Calculated properties

Formula  Symmetry  Case  Functional  Theoretical band gap Eg [eV]  observed
Nb4GaC2S  P-6m2, no. 187  -  DFT (r2SCAN)  0.00  -
Au6In5Bi  R32, no. 155  -  DFT (LDA)  0.00  -
potassium tantalum oxide  Pm-3m, no. 221  +0.5% uniaxial strain along [110]  hybrid DFT (HSE06)  3.48  unstrained KTaO3 (Pm-3m): band gap = 3.5 eV (powder, diffuse reflectance)
Ba3Rh2O9  R-3c, no. 167  -  hybrid DFT (HSE06)  2.17  -
V3Cr4  R3m  -  DFT (PBEsol)  0.00  -
K7CaLu2B15O30  R32, no. 155  -  hybrid DFT (HSE06)  6.20  -
Ba2BiTaO6  R-3, no. 148  -  hybrid DFT (HSE06)  3.61  Ba2BiTaO6 (R-3): band gap = 3.2 eV (film, 40 nm, optical absorption)
NaAgO2  Pmmm, no. 47  -  hybrid DFT (HSE06)  1.90  -
MgCoCr4O8  I-4m2  -  hybrid DFT (HSE06)  4.40  -
K3AgMo2O8  P-3m1  -  DFT (r2SCAN)  3.57  -
KTlSn  C2/m, no. 12  -  DFT (r2SCAN)  0.00  -
TiRuO3  R-3, no. 148  -  HISS  2.41  -
Hf2MoCu  Fm-3m, no. 225  -  DFT (r2SCAN)  0.00  -
SrAl4O7  C2/c  -  DD-r²SCANH with spin-orbit coupling  7.83  SrAl4O7 (C2/c): optical gap = 5.11 eV (powder, doped with 15% Dy3+, combustion synthesis, UV absorption)
AgInSiSe4  I-4  -  GW (G0W0@r²SCAN)  2.48  -
Ir3RhAl4  P2/m, no. 10  -  PBEsol+DMFT  0.00  -
Ta5Nb2Ni6  -  (10-11) thin film, about 8 Å thick (on the ordered crystal's own axes), with V for the outermost Nb  HISS  0.00  -
Mg2Be2ON2  R-3m, no. 166  -  hybrid DFT (HSE06)  5.43  -
Ca5Bi2Sb2  Cmce, no. 64  -  hybrid DFT (HSE06)  0.00  -
MoPtNi2  I4/mmm  -  TM  0.00  -
(11-20) scandium monosulfide surface  P63/mmc, no. 194  9.0 Å film  DFT (LDA)  0.00  bulk ScS (Fm-3m): band gap = 0 eV (metallic, no gap)
LaCoSb2  P4/nmm, no. 129  -  hybrid DFT (HSE06)  0.00  -
SiS2  P21/c  -  SCAN+rVV10  3.38  -
Pd8SnGe2  Immm  -  hybrid DFT (HSE06)  0.00  -
Li4HgCdSn2S8  Pm  -  hybrid DFT (HSE06)  2.80  -
ScRhSn  Pnma, no. 62  -  DFT (r2SCAN)  0.00  -
scheelite-type PbWO4  I41/a  on the r2SCAN structure  QSGW  5.79  band gap = 3.9 eV (scheelite)
ZnHgS2  Pmn21, no. 31  -0.75% biaxial strain in the (001) plane  DFT (r2SCAN)  0.90  -
Ba2LaNbO6  C2/m, no. 12  +1.5% shear strain between [010] and [100]  hybrid DFT (HSE06)  4.64  -
Mg4BiSbN6  Cm  -  AM05  0.93  -
LiH3N3C3Se3Cl  R3m, no. 160  -  PBEsol0  2.65  -
La3Pd2PtSn3  P-62m  -  DFT (r2SCAN)  0.00  -